Longitudinal speed of sound, by material and method

SrAgSb (P63/mmc): calculated: r2SCAN+rVV10 3.84 km/s | expt.: 3.803 km/s (polycrystal, 295 K, ultrasonic pulse)
greenockite (CdS): calculated: SevenNet-0+D3(BJ) (machine-learned potential) 4.021 km/s; DFT-PBE 4.089 km/s; DFT (LDA) 4.268 km/s; DFT-r2SCAN 4.2 km/s; DFT-PBEsol 4.187 km/s | expt.: 4.47 km/s; 4.5 km/s (single crystal, 300 K, piezoelectrically active mode)
Ni2SiO4 (Fd-3m): calculated: DFT-r2SCAN 8.328 km/s; rigid-ion Morse (force field) 8.126 km/s; DFT-PBEsol 7.992 km/s; MACE-MPA-0 (machine-learned potential) 8.796 km/s; r2SCAN+U 8.35 km/s | expt.: 8.486 km/s (spinel, single crystal, 298 K, Hill average of single-crystal constants, Brillouin scattering); 8.21 km/s (spinel, polycrystal, sample density 5.12 g/cm3)
cubic perovskite RbMnF3: calculated: LDA+U 5.132 km/s; DFT-r2SCAN 5.185 km/s; SevenNet-0 (machine-learned potential) 4.608 km/s; DFT-PBEsol 4.997 km/s; PET-OMat-S (machine-learned potential) 4.92 km/s | expt.: 5.109 km/s (perovskite (cubic), 295 K, Hill average from single-crystal constants, ultrasonic pulse)
CaGeO3 (P-1): calculated: DFT-r2SCAN 5.55 km/s; r2SCAN, from the elastic constants 5.55 km/s | expt.: 6.01 km/s (wollastonite)
MgGeO3 ilmenite: calculated: SevenNet-0 (machine-learned potential) 7.673 km/s; DFT-PBEsol 7.947 km/s; DFT-PBE 7.753 km/s; DFT (LDA) 8.047 km/s; DFT-r2SCAN 8.18 km/s | expt.: 7.97 km/s (ilmenite structure, polycrystal)
zinc-blende AgI: calculated: GFN1-xTB (tight binding) 3.167 km/s; DFT-PBEsol 2.711 km/s; PET-OMAD-S (machine-learned potential) 2.582 km/s; r2SCAN+rVV10 2.58 km/s; DFT-PBE 2.532 km/s | expt.: 2.28 km/s (B3, polycrystal)
Gd3Ga5O12 (Ia-3d): calculated: DFT (LDA) 6.34 km/s; DFT-PBEsol 6.2 km/s; DFT-PBE 6.06 km/s; PET-OMat-S (machine-learned potential) 6.08 km/s; r2SCAN+D4 6.41 km/s | expt.: 6.4 km/s (garnet, single crystal, 293 K, Hill average of single-crystal constants, adiabatic, ultrasonic pulse)
hcp Zn: calculated: vdW-DF-cx 4.27 km/s; SCAN 4.3 km/s; DFT-r2SCAN 4.29 km/s; revPBE+D3 4.49 km/s; DFT-PBE 4.04 km/s | expt.: 4.21 km/s (298 K); 4200 m/s, or 4.2 km/s; 4187 m/s, or 4.187 km/s (293 K, rolled)
Yb2O3 (Ia-3): calculated: DFT-r2SCAN 5.16 km/s | expt.: 5.098 km/s (Mn2O3 type, polycrystal, 298 K, resonance)
CO2 (Pa-3): calculated: r2SCAN+rVV10 3.4 km/s | expt.: 2.9 km/s (80 K, sound velocity measurement by Yamashita and Kato)
layered LiCoO2: calculated: DFT (LDA) 7.524 km/s; DFT-r2SCAN 7.666 km/s; DFT-PBEsol 7.417 km/s; PET-OMAD-S (machine-learned potential) 7.303 km/s; DFT-PBE 7.327 km/s | expt.: 6.96 km/s (roughly, at 95% of full density, by pulse-echo ultrasound, on a textured polycrystal)
CoF2 (P42/mnm): calculated: PET-OMat-S (machine-learned potential) 5.724 km/s; DFT-r2SCAN 6.012 km/s; r2SCAN+U 5.86 km/s; DFT-PBEsol 5.639 km/s; DFT-PBE 5.733 km/s | expt.: 5.44 km/s (rutile, polycrystal); 5.438 km/s (rutile, 298 K, isotropic Hill average from single-crystal elastic constants, resonance)
Sr (Fm-3m): calculated: DFT-PBEsol 2.82 km/s; DFT-PBE 2.73 km/s; rev-vdW-DF2 2.82 km/s; DFT (LDA) 2.89 km/s; DFT-r2SCAN 2.62 km/s | expt.: 2780 m/s, or 2.78 km/s (α (Cu type, fcc)); 2.7 km/s; 2760 m/s, or 2.76 km/s (fcc, 298 K)
CsCl-type CsI: calculated: DFT (LDA) 2.454 km/s; r2SCAN+D3 2.33 km/s; DFT-PBE 2.013 km/s; DFT-PBEsol 2.226 km/s; DFT-r2SCAN 2.247 km/s | expt.: 2.225 km/s (CsCl type, 286 K, Hill average of single-crystal elastic constants, ultrasonic pulse); 2.212 km/s (CsCl structure, polycrystal, derived from elastic constants and density, VRH average)
IrSb3 (Im-3): calculated: DFT-r2SCAN 4.68 km/s; r2SCAN+D3 4.72 km/s; DFT-PBE 4.45 km/s; PET-OMat-S (machine-learned potential) 4.375 km/s; vdW-DF2 4.08 km/s | expt.: 4675 m/s, or 4.675 km/s (skutterudite, 298 K, ultrasonic)